{"compound": "Pd₄AuSe", "space_group": "C2/c, no. 15", "method": "r²SCAN", "E above hull [meV atom⁻¹]": 94, "cohesive energy [eV/atom]": 3.81, "Fermi-level density of states [per eV per atom]": 0.57, "band-structure Sommerfeld coefficient γ_band [mJ/(mol K²)]": 8.04, "density [g/cm3]": 11.66, "formation energy per atom including spin-orbit coupling [eV/atom]": -0.083}
{"compound": "Ca₂Cu₄SnSb₃", "space_group": "P-4m2, no. 115", "method": "r²SCAN", "E above hull [meV atom⁻¹]": 47, "cohesive energy [eV/atom]": 3.50, "Fermi-level density of states [per eV per atom]": 0.30, "band-structure Sommerfeld coefficient γ_band [mJ/(mol K²)]": 7.0, "density [g/cm3]": 6.39, "formation energy per atom including spin-orbit coupling [eV/atom]": -0.430}
{"compound": "V6MoCr5", "space_group": "Cmmm", "method": "r²SCAN", "E above hull [meV atom⁻¹]": 56, "cohesive energy [eV/atom]": 4.24, "Fermi-level density of states [per eV per atom]": 1.04, "band-structure Sommerfeld coefficient γ_band [mJ/(mol K²)]": 29.4, "density [g/cm3]": 7.03}
{"compound": "ZnIn₅S₈", "space_group": "F-43m, no. 216", "method": "r²SCAN", "E above hull [meV atom⁻¹]": 44, "cohesive energy [eV/atom]": 3.40, "Fermi-level density of states [per eV per atom]": 0.20, "band-structure Sommerfeld coefficient γ_band [mJ/(mol K²)]": 6.7, "density [g/cm3]": 4.68}
{"compound": "HfTi₂Ru", "space_group": "P4/mmm, no. 123", "method": "r²SCAN", "E above hull [meV atom⁻¹]": 73, "cohesive energy [eV/atom]": 5.87, "Fermi-level density of states [per eV per atom]": 0.94, "band-structure Sommerfeld coefficient γ_band [mJ/(mol K²)]": 8.84, "density [g/cm3]": 9.21, "formation energy per atom including spin-orbit coupling [eV/atom]": -0.370}
{"compound": "Hf₆MnSe₂", "space_group": "P-62m, no. 189", "method": "r²SCAN", "E above hull [meV atom⁻¹]": 111, "cohesive energy [eV/atom]": 5.70, "Fermi-level density of states [per eV per atom]": 0.52, "band-structure Sommerfeld coefficient γ_band [mJ/(mol K²)]": 10.98, "density [g/cm3]": 12.54, "formation energy per atom including spin-orbit coupling [eV/atom]": -0.543}
{"compound": "YC₂", "space_group": "C2/m, no. 12", "method": "r²SCAN", "E above hull [meV atom⁻¹]": 33, "cohesive energy [eV/atom]": 6.83, "Fermi-level density of states [per eV per atom]": 0.09, "band-structure Sommerfeld coefficient γ_band [mJ/(mol K²)]": 0.63, "density [g/cm3]": 4.73, "lab value": "YC2 (CaC2 type, I4/mmm): density 4.528 g/cm³; YC2 (I4/mmm): Sommerfeld coefficient 2.79 mJ/(mol K²) (by heat capacity); YC2 (tetragonal, I4/mmm): cohesive energy 6.81 eV per atom (atomization energy from thermochemical data at 298 K)"}
{"compound": "La₈RhPd₂", "space_group": "C2/m, no. 12", "method": "r²SCAN", "E above hull [meV atom⁻¹]": 36, "cohesive energy [eV/atom]": 4.56, "Fermi-level density of states [per eV per atom]": 0.93, "band-structure Sommerfeld coefficient γ_band [mJ/(mol K²)]": 24.1, "density [g/cm3]": 6.61}
{"compound": "Y3Sc4Pt4", "space_group": "Immm", "method": "r²SCAN", "E above hull [meV atom⁻¹]": 82, "cohesive energy [eV/atom]": 5.68, "Fermi-level density of states [per eV per atom]": 1.00, "band-structure Sommerfeld coefficient γ_band [mJ/(mol K²)]": 26.0, "density [g/cm3]": 8.39, "formation energy per atom including spin-orbit coupling [eV/atom]": -1.029}
{"compound": "NaPbCd2Cl8", "space_group": "P2/m", "method": "r²SCAN+rVV10", "E above hull [meV atom⁻¹]": 67, "cohesive energy [eV/atom]": 2.84, "Fermi-level density of states [per eV per atom]": 0.26, "band-structure Sommerfeld coefficient γ_band [mJ/(mol K²)]": 7.4, "density [g/cm3]": 3.98, "formation energy per atom including spin-orbit coupling [eV/atom]": -1.365}
{"compound": "Sr₂NiAuAs₂", "space_group": "P-6m2, no. 187", "method": "r²SCAN", "E above hull [meV atom⁻¹]": 49, "cohesive energy [eV/atom]": 3.83, "Fermi-level density of states [per eV per atom]": 0.39, "band-structure Sommerfeld coefficient γ_band [mJ/(mol K²)]": 5.58, "density [g/cm3]": 6.88, "formation energy per atom including spin-orbit coupling [eV/atom]": -0.930}
{"compound": "ScMgHfFe", "space_group": "P4mm, no. 99", "method": "r²SCAN", "E above hull [meV atom⁻¹]": 87, "cohesive energy [eV/atom]": 4.22, "Fermi-level density of states [per eV per atom]": 0.44, "band-structure Sommerfeld coefficient γ_band [mJ/(mol K²)]": 4.12, "density [g/cm3]": 6.46, "formation energy per atom including spin-orbit coupling [eV/atom]": -0.031}
{"compound": "PdRhTe3", "space_group": "Cmc21", "method": "r²SCAN", "E above hull [meV atom⁻¹]": 25, "cohesive energy [eV/atom]": 3.68, "Fermi-level density of states [per eV per atom]": 0.63, "band-structure Sommerfeld coefficient γ_band [mJ/(mol K²)]": 7.45, "density [g/cm3]": 8.42, "formation energy per atom including spin-orbit coupling [eV/atom]": -0.398}
{"compound": "Zr₃Pt₄Zn₂", "space_group": "C2/m, no. 12", "method": "r²SCAN", "E above hull [meV atom⁻¹]": 88, "cohesive energy [eV/atom]": 5.67, "Fermi-level density of states [per eV per atom]": 0.58, "band-structure Sommerfeld coefficient γ_band [mJ/(mol K²)]": 12.33, "density [g/cm3]": 12.4, "formation energy per atom including spin-orbit coupling [eV/atom]": -0.901}
{"compound": "Hf₃Nb₂B₆", "space_group": "Cmmm, no. 65", "method": "r²SCAN", "E above hull [meV atom⁻¹]": 5, "cohesive energy [eV/atom]": 7.17, "Fermi-level density of states [per eV per atom]": 0.28, "band-structure Sommerfeld coefficient γ_band [mJ/(mol K²)]": 7.2, "density [g/cm3]": 10.31, "formation energy per atom including spin-orbit coupling [eV/atom]": -0.893}
{"compound": "La₂CuZnAl₆", "space_group": "P4mm, no. 99", "method": "r²SCAN", "E above hull [meV atom⁻¹]": 0.0, "cohesive energy [eV/atom]": 3.98, "Fermi-level density of states [per eV per atom]": 0.19, "band-structure Sommerfeld coefficient γ_band [mJ/(mol K²)]": 4.5, "density [g/cm3]": 4.74}